Formula; Symmetry; Case; observed; Method; Remark; Result
IrCo2Cu2Al; Imm2; at p = 6 GPa; -; v2-sregTM; -; calculated VBM–CBM gap 0.00 eV
Na3PdH4; Pmn2_1; -; -; DFT (r2SCAN); -; "unscreened Drude plasma energy 2.73 eV; minimum unscreened plasma energy over polarizations 1.76 eV; position of the lowest plasmon resonance 2.70 eV; interband transition threshold 1.02 eV; transparency window width above the plasmon energy 0.45 eV; Q_LSP (−ε′/ε″) at 633 nm 0.19"
BiNiSe; P2_13; -; -; DFT (r2SCAN); -; "real part of the dielectric function at 633 nm 5.4; Im(ε) at 633 nm 21"
RbMnICl2; P2_1/m; -; -; hybrid DFT (HSE06); -; "calculated min. direct gap 5.14 eV; bandgap calculated with spin–orbit coupling (SOC) 4.93 eV"
ScYN2; Pmmm; -; -; DFT-PBEsol; -; "polycrystalline shear modulus in the Voigt-Reuss-Hill approximation 139.2 GPa; Young's modulus (Voigt–Reuss–Hill average) 334.9 GPa; Voigt-Reuss-Hill Poisson ratio ν_VRH 0.203; vL (polycrystal) 8.422 km/s; polycrystalline shear wave velocity 5.143 km/s; θD from elastic constants 723.5 K"
ZnSnO3; C2/m; -; ZnSnO3 (R-3): band gap 3.7 eV (powder, optical absorption); hybrid DFT (HSE06); -; calculated VBM–CBM gap 3.26 eV
ordered TaW0.8Mo0.2; P4/mmm; -; -; DFT (r2SCAN); -; "shortest Ta–Mo bond length 2.79 angstrom; shortest Ta–W bond length 2.79 angstrom"
BiSc3N2; P6_3/mmc; -; -; hybrid DFT (HSE06); -; bandgap calculated with spin–orbit coupling (SOC) 0.00 eV
V4OF11; P1; -; -; hybrid DFT (HSE06); -; calculated VBM–CBM gap 2.78 eV
CaAu5; F-43m; -; -; DFT (r2SCAN); -; "intraband plasma frequency 4.62 eV; Fermi-surface rms average of vF 8.15 ×10⁵ m/s; ρ0λ product 19.8 ×10⁻¹⁶ Ω m²"
Lu3Sc3In2O; Fmm2; -; -; WC; doubtful: it includes the strain energy of another functional's geometry; heat of formation -0.97 eV per atom
hexagonal close-packed Eu; -; -; -; DFT (r2SCAN); -; "unscreened Drude plasma energy 1.66 eV; minimum unscreened plasma energy over polarizations 1.25 eV; position of the lowest plasmon resonance 4.85 eV; transparency window width above the plasmon energy 0.00 eV; Q_LSP (−ε′/ε″) at 633 nm 0.12; solar absorptance at zero transmittance 49 %"
Ti3AuAl2; P4/mmm; -; -; DFT (r2SCAN); -; "intraband plasma frequency 3.86 eV; Fermi-surface rms average of vF 3.95 ×10⁵ m/s; ρ0λ product 14.3 ×10⁻¹⁶ Ω m²; minimum plasma frequency 2.35 eV; maximum plasma energy ħω_p 4.43 eV; ρ × λ (best axis) 11.3 ×10⁻¹⁶ Ω m²"
CoPdNi4; Cmmm; +1.5% biaxial strain in the (001) plane; -; PET-OMat-S (machine-learned potential); -; atomic volume 11.7 Å3/atom
4H hexagonal Ag; -; -2% biaxial strain parallel to (0001); -; EAM (force field); -; lowest optical phonon frequency at Γ (imaginary shown as negative) 51.58 cm⁻¹
In2SeS2; I4_1md; holes in the valence band; -; HSE06 + SOC; -; "highest power factor normalised by the relaxation time at 300 K 7.1 ×10¹⁰ W/(m K² s); highest power factor normalised by the relaxation time at 600 K 12 ×10¹⁰ W/(m K² s); highest power factor normalised by the relaxation time at 900 K 13 ×10¹⁰ W/(m K² s)"
Nb3Te4; P63/m; -; -; r2SCAN+rVV10; -; heat of formation -0.56 eV per atom
K2PbSi4O10; P-1; -; -; DFT (r2SCAN); -; "silicon 3p occupation number per atom 0.9; barycentre of the filled part of the Si 3p band referenced to the valence band edge Ev -5.40 eV; oxygen 2p occupation number per atom 5.2; barycentre of the filled part of the O 2p band referenced to the valence band edge Ev -3.44 eV"
Hf5Co2; C2/c; -; -; DFT (r2SCAN); -; density of states at the Fermi level 0.75 per eV per atom
C6H12MnN8O2; C2/c; -; -; r2SCAN + SOC; -; "magnetocrystalline anisotropy constant 0.0036 MJ/m³; magnetocrystalline anisotropy energy 0.0062 meV per magnetic atom"
BiPO4; I4_1/amd; -; BiPO4 (monoclinic, P21/c): formation enthalpy -1173 kJ/mol; DFT-PBEsol; -; heat of formation -2.02 eV per atom
Kr; Im-3m; -; -; rVV10; doubtful: two programs disagree under rVV10; atomic volume 43.1 Å3/atom
PbTe; P63/mmc; -; -; WC; -; lowest optical phonon frequency at Γ (imaginary shown as negative) 23.51 cm⁻¹
Cu2InMnSe4; I-42m; -; -; hybrid DFT (HSE06); -; maximum spin magnetic moment on a single atom 4.387 μ_B
CuCdAlS3; Cm; -2% biaxial strain parallel to (001); -; revTPSS; -; calculated minimum direct band gap 0.833 eV
SnSSe; P6_3mc; indium substitutional on tin, 1 out of 8; -; rVV10; doubtful: it relaxed to a cell whose proportions differ from the given one's by over 8%; ΔE_sub 0.37 eV
PtAu2Sn6; P-31m; -; -; DFT (r2SCAN); -; bulk modulus B0 79 GPa
ordered Ba0.5Sr0.5IrN; P-4m2; -; -; DFT (r2SCAN); -; density of states at the Fermi level 0.30 per eV per atom
CrVSe3; R-3; -; -; DFT (r2SCAN); -; heat of formation -0.88 eV per atom
Ba2Sb2O7; Imma; -; -; DFT (r2SCAN); -; "oxygen 2p occupation number per atom 5.2; barycentre of the filled part of the O 2p band referenced to the valence band edge Ev -2.09 eV"
Pnnm PtGe2(010) on R-3m Sr3V2O8(01-12); -; -; -; r2SCAN+rVV10 with HSE06 band edges; this method failed a lab check: a barrier's change between two metals on one substrate; "φBn 0.718 eV; φBp 4.51 eV"
SrPt2Si; P6222; -; -; DFT (r2SCAN); -; "Vzz at the Sr nucleus 5.48 ×10²¹ V/m²; EFG asymmetry parameter η at the Sr site 0.69; modulus of the strontium nuclear quadrupole coupling e²Qq/h 40.4 MHz; maximum strontium nuclear quadrupole resonance (NQR) frequency 6.47 MHz; Vzz at the Si nucleus -4.14 ×10²¹ V/m²; EFG asymmetry parameter η at the Si site 0.55"